First-principles data

| crystal | symmetry | case | theory | remark | volume [Å³/atom] | experiment |
|---|---|---|---|---|---|---|
| ZrRh2Cu | P4/mmm | - | DFT-PBEsol | - | 14.5 | - |
| Cr(Se2O5)(HSeO3) | P21/c | - | r2SCAN+U | - | 13.7 | - |
| CsKMnBr4 | P21/m | - | r2SCAN+U+rVV10 | - | 35.5 | - |
| cubic SnAgSb | F-43m, No. 216 | uniaxially strained by +2.25% along [001] | DFT-PBEsol | - | 25.6 | - |
| tetragonal ZnCoMn2C | P4/mmm, No. 123 | - | vdW-DF2 | - | 11.9 | - |
| Pb4InTe5 | I4/mmm | - | DFT-r2SCAN | - | 34.1 | - |
| trigonal ZnPt3Sc2 | P-3m1, No. 164 | - | PET-OMat-S (machine-learned potential) | - | 17.0 | - |
| monoclinic InTlCaBr4 | Cm, No. 8 | - | DFT (LDA) | doubtful: it relaxed to a cell whose proportions differ from the given one's by over 8% | 29.2 | - |
| monoclinic FeLi4SiO6 | C2, No. 5 | - | r2SCAN+U | - | 7.8 | - |
| triclinic SnAlNaTeSe3 | P1, No. 1 | 4 GPa | DFT-r2SCAN | - | 26.9 | - |
| rhombohedral Ga4PdRh2Y | R-3m, No. 166 | - | DFT-r2SCAN | - | 16.5 | - |
| α-PbO2-type germanium dioxide | Pbcn, No. 60 | - | DFT-r2SCAN | - | 9.1 | GeO2 (P42/mnm): volume = 9.23 Å³/atom (diffraction) |
| tetragonal V7Ta | I4/mmm, No. 139 | - | HISS | - | 13.7 | - |
| tetragonal GaCdAgBaPo4 | I-4, No. 82 | - | HSE06+D3 | - | 32.9 | - |
| rhombohedral NiCo3Mn3Hf | R-3m, No. 166 | - | OFR2 | - | 12.6 | - |
| monoclinic ordered Sc2Se1.5S1.5 | P21/m, No. 11 | - | r2SCAN+rVV10 | - | 22.6 | - |
| CoNiFeCu | Pmn21 | 2 + 2 superlattice | EAM (force field) | - | 11.4 | - |
| Ag3VTe4 | P-43m | - | rev-vdW-DF2 | - | 33.0 | - |
| Cu3Au-type Ni3Mn | - | uniaxially strained by -2% along [001] | HISS | - | 11.6 | unstrained Ni3Mn (Pm-3m): volume = 11.60 Å³/atom (diffraction) |
| tetragonal GaHg2AgSe4 | I-42m, No. 121 | - | DFT-r2SCAN | - | 27.2 | - |
| tetragonal AlPdNi | P4/mbm, No. 127 | (1,1) superlattice | DFT-PBEsol | - | 13.3 | - |
| tetragonal In5AuTe8 | P-42m, No. 111 | - | r2SCAN+rVV10 | - | 34.8 | - |
| monoclinic HfAgF6 | C2/m, No. 12 | - | DFT-r2SCAN | - | 17.9 | - |
| cubic PdSi2 | Fm-3m, No. 225 | - | DFT-r2SCAN | - | 16.0 | - |
| tetragonal erbium phosphate | I41/amd, No. 141 | - | vdW-DF2 | - | 12.4 | volume = 11.73 Å³/atom (diffraction) |
| cubic Cd2Pt | Fm-3m, No. 225 | - | PET-OMAD-S (machine-learned potential) | - | 21.2 | - |
| monoclinic InTi5 | P2/m, No. 10 | - | DFT-HSE06 | - | 17.7 | - |
| tetragonal ordered Mg0.5Cd0.5S | P-4m2, No. 115 | - | r2SCAN+rVV10 | - | 23.7 | - |
| monoclinic In3HgBa2 | Cm, No. 8 | - | DFT-r2SCAN | - | 32.2 | - |
| CaNiAl | Pnma | - | DFT-r2SCAN | - | 18.6 | - |
| monoclinic PuNpTl2Se4 | P2/m, No. 10 | - | r2SCAN+rVV10 | - | 30.0 | - |
| tetragonal hafnium monosulfide | I41md, No. 109 | (001) in-plane biaxial strain of -2% | r2SCAN+SOC | - | 16.6 | - |